Simulation summary

Crystal  Symmetry  Case  Method  Remark  Result  measured
intermetallic NbCo$_2$Al  #123  -  SevenNet-0 (machine-learned potential)  -  lowest Γ-point phonon frequency excluding acoustic modes (imaginary reported as negative) 84.67 1/cm  -
CsAuH3  P42/mnm  -  r2SCAN+rVV10  -  V/N 18 A^3/atom  -
Li2ThMn4Ge4  I4/mmm  -  r2SCAN  -  D$_{calc}$ 6.22 g/cm3; decomposition energy ΔE$_d$ (compound minus competing phases) 30 meV/atom; cohesive energy 3.81 eV atom⁻¹; electronic density of states at the Fermi level N(E$_F$) 0.37 per eV per atom  -
wurtzite OZn  #186  -  HSEsol  -  calculated band gap 2.4 eV  band gap = 3.37 eV (wurtzite)
RbFeF4  I41/a  -  r2SCAN+U  -  D$_{calc}$ 3.40 g/cm3; decomposition energy ΔE$_d$ (compound minus competing phases) 85 meV/atom  -
sodium magnesium iron fluoride (NaMgFeF$_6$)  #146  -  r2SCAN+U  -  V/N 13 A^3/atom  -
calcite-type BLuO$_3$  -  -  HSE06  -  V/N 11 A^3/atom  volume = 11.31 Å³/atom (diffraction)
calcium aluminum technetium oxide (CaAlTcO$_6$)  #216  -  r2SCAN  -  magnetization M 0.0 μ_B/atom  -
magnesium beryllium sulfide (MgBe$_4$S$_5$)  #82  -  r2SCAN  without LO-TO splitting  highest phonon wavenumber at q = 0 (without LO–TO splitting) 585 1/cm  -
TiTaSi4  Amm2  neutral Ti vacancy, 30-atom cell, from the pure elements  PBEsol  -  formation enthalpy 2.0 eV  -
indium copper aluminum oxide (InCuAl$_2$O$_4$)  #187  -  PBE  -  calculated band gap 0.0 eV  -
CuMnO3  P-1  -  HSE06  -  maximum local moment m$_{max}$ 2.56 Bohr magnetons; spontaneous magnetization 0.48 T; energy by which FM order is favored over the best competing order 6 meV per magnetic atom  -